{"formula": "triclinic MgGa2Se2Te2", "sg": "P1", "xc": "PBEsol", "lowest optical phonon at the zone centre (negative if imaginary) [cm⁻¹]": 61.98, "mean electronic relative permittivity": 8.130, "long-wavelength refractive index (mean over directions)": 2.851}
{"formula": "spinel LiTi2O4", "sg": "Fd-3m", "xc": "r²SCAN", "density [g/cm³]": 3.75, "energy above competing phases [meV/atom]": -11, "cohesive energy [eV/atom]": 6.29, "states at Fermi level [per eV per atom]": 0.28}
{"formula": "orthorhombic InGaS3", "sg": "Cmc2_1", "case": "(010) in-plane biaxial strain of -2.4%", "xc": "r²SCAN+rVV10", "hole mass (harmonic mean over directions) [m_e]": 0.843}
{"formula": "orthorhombic InGa3P2Bi2", "sg": "Amm2", "xc": "r²SCAN", "lowest optical phonon at the zone centre (negative if imaginary) [cm⁻¹]": 34.10}
{"formula": "hexagonal CaInAsO", "sg": "P6_3mc", "xc": "PBEsol", "electron effective mass [electron masses]": 0.13}
{"formula": "CuAsSe", "sg": "Pbcn", "case": "(001) surface", "xc": "r²SCAN", "surface energy [J/m²]": 0.39}
{"formula": "hexagonal YbHgSn", "sg": "P6_3mc", "case": "holes", "xc": "r²SCAN with spin–orbit coupling", "remark": "The undoped crystal's own electrons and holes change the coefficient by 10 μV/K or more up to 10²¹ per cm³ at 300 K, up to 10²¹ at 600 K and up to 10²¹ at 900 K, and the second set's often at heavier doping and lower temperature too. Those values, of which some even have their sign reversed, hang on the overlap, and on giving electrons and holes the same relaxation time. r2SCAN can close a real gap", "Seebeck coefficient at 600 K (doping 1e+18 per cm³) [μV/K]": -70, "Seebeck coefficient at 600 K (doping 1e+19 per cm³) [μV/K]": -70, "Seebeck coefficient at 600 K (doping 1e+20 per cm³) [μV/K]": -71, "Seebeck coefficient at 600 K (doping 1e+21 per cm³) [μV/K]": -78}
{"formula": "tetragonal Rh5Ga4Ge", "sg": "P4/mmm", "xc": "r²SCAN", "absorption of a small sphere in water (400 to 700 nm) [μm²/μm³]": 16, "absorption of a small sphere in water (700 to 1350 nm) [μm²/μm³]": 6.8}
{"formula": "magnesite (magnesium carbonate)", "case": "mobile electrons", "xc": "HSE06 with spin–orbit coupling", "Seebeck coefficient at 300 K (doping 1e+18 per cm³) [μV/K]": -567, "Seebeck coefficient at 300 K (doping 1e+19 per cm³) [μV/K]": -370, "Seebeck coefficient at 300 K (doping 1e+20 per cm³) [μV/K]": -183, "Seebeck coefficient at 300 K (doping 1e+21 per cm³) [μV/K]": -55}
{"formula": "I23 Bi12GeO20(110) on Ia-3 Tm2O3(110)", "xc": "r²SCAN+rVV10", "work of separation [J/m²]": 1.34, "shortest distance across [Å]": 2.18, "interface dipole [eV]": 0.934}
{"formula": "tetragonal Mn2AlSi(110) surface", "sg": "P4/mmm", "case": "6.1 Å slab", "xc": "r²SCAN+rVV10", "calculated band gap [eV]": 0.00}
{"formula": "vanadium dioxide(M1)", "sg": "P2_1/c", "xc": "r²SCAN+U", "energy above hull [meV/atom]": 9, "density [g/cm³]": 4.64, "experimental value": "density = 4.654 g/cm³"}
{"formula": "orthorhombic LaMnInS3", "sg": "Pnma", "xc": "r²SCAN", "Curie Weiss temperature [K]": -348}
{"formula": "Sr2MnGe2O7 melilite", "xc": "r²SCAN+U", "largest spin moment within a sphere [μB]": 4.04, "mean spin splitting in the top 1 eV of filled states [eV]": 0.000, "mean spin splitting in the bottom 1 eV of empty states [eV]": 0.00, "experimental value": "ordered moment = 3.99 μB (for Mn, 2.5 K, neutron powder diffraction)"}
{"formula": "trigonal PbHg2ZnTe4", "sg": "P3m1", "xc": "PBEsol", "volume [Å³ per atom]": 35.1}
{"formula": "monoclinic Cu2Ta4O11", "sg": "C2/c", "case": "compare: mixture", "xc": "RPBE", "band gap in RPBE [eV]": 1.41}
{"formula": "Gd3ZnAlS7", "sg": "P63", "xc": "r²SCAN and HSE06", "elastic constant (C11) [GPa]": 107, "elastic constant (C12) [GPa]": 27.4, "elastic constant (C13) [GPa]": 42.0, "elastic constant (C33) [GPa]": 80.7, "elastic constant (C44) [GPa]": 33.2}
{"formula": "As4Se5", "sg": "P21/m", "case": "at 3 GPa", "xc": "r²SCAN+D3(BJ)", "volume [Å³ per atom]": 24.6}
{"formula": "monoclinic Ba6AsSe3S2", "sg": "C2/m", "xc": "r²SCAN+rVV10", "largest spin moment within a sphere [μB]": 0.57}
{"formula": "monoclinic RbTlCdSe2", "sg": "C2/m", "xc": "r²SCAN+rVV10", "band centre from the valence band top (filled shells, Cd 4d) [eV]": -8.17, "electrons per atom (filled shells, Se 4p)": 5.0, "band centre from the valence band top (filled shells, Se 4p) [eV]": -1.78}
{"formula": "orthorhombic Mg2RhBi5", "sg": "Cmcm", "xc": "r²SCAN+rVV10", "reflectance (450 nm) [%]": 61, "reflectance (550 nm) [%]": 61, "reflectance (633 nm) [%]": 62, "reflectance (650 nm) [%]": 63}
{"formula": "tetragonal lithium monosilicide", "sg": "I4_1/a", "xc": "HSE06 with spin–orbit coupling", "undoped conductivity over relaxation time (300 K) [×10¹⁸ per Ω m s]": 0.019, "undoped conductivity over relaxation time (600 K) [×10¹⁸ per Ω m s]": 0.56, "undoped conductivity over relaxation time (900 K) [×10¹⁸ per Ω m s]": 2.5}
{"formula": "orthorhombic CaLaAl3O7", "sg": "Cmm2", "xc": "r²SCAN", "remark": "signs depend on the cell's orientation", "electrons' part of the Pockels coefficient (r51) [pm/V]": -0.07, "electrons' part of the Pockels coefficient (r42) [pm/V]": 0.08, "electrons' part of the Pockels coefficient (r23) [pm/V]": 0.08, "electrons' part of the Pockels coefficient (r33) [pm/V]": -0.04, "electrons' part of the Pockels coefficient (r13) [pm/V]": -0.07}
{"formula": "orthorhombic CaMgPb", "sg": "Pnma", "xc": "r²SCAN", "interband ε2 (0.5 eV)": 1.5, "interband ε2 (0.75 eV)": 2.0, "interband ε2 (1 eV)": 2.9, "interband ε2 (1.25 eV)": 7.9, "interband ε2 (1.5 eV)": 17, "interband ε2 (2 eV)": 32}
{"formula": "LaMn2Rh3", "sg": "P6/mmm", "xc": "r²SCAN", "nearest neighbours (Mn–Rh) [Å]": 2.56, "nearest neighbours (La–Mn) [Å]": 3.18}
{"formula": "orthorhombic Al6P4SbAs", "sg": "C222", "xc": "vdW-DF-C09", "hole mass (harmonic mean over directions) [m_e]": 0.315}
{"formula": "triclinic BaDyFe4O7", "sg": "P1", "xc": "r²SCAN+U", "remark": "without LO-TO splitting", "highest zone-center phonon [cm⁻¹]": 631}
{"formula": "orthorhombic K2BaNpO5", "sg": "Immm", "xc": "r²SCAN+U", "nearest neighbours (Np–O) [Å]": 2.02, "nearest neighbours (K–O) [Å]": 2.66, "nearest neighbours (Ba–O) [Å]": 3.00}
{"formula": "orthorhombic Hf2CuZn3", "sg": "Pmm2", "xc": "r²SCAN", "states at the Fermi level [per eV per atom]": 0.67}
{"formula": "hexagonal potassium diselenide", "sg": "P-62m", "xc": "r²SCAN+rVV10", "calculated least direct gap [eV]": 1.53}
{"formula": "rhombohedral Mg2Hg2SSe3", "sg": "R3m", "xc": "r²SCAN", "volume [Å³ per atom]": 27.0}
{"formula": "monoclinic Ag3IrCl7", "sg": "Cm", "xc": "r²SCAN+rVV10", "resistivity times mean free path along worst axis [×10⁻¹⁶ Ω m²]": 733}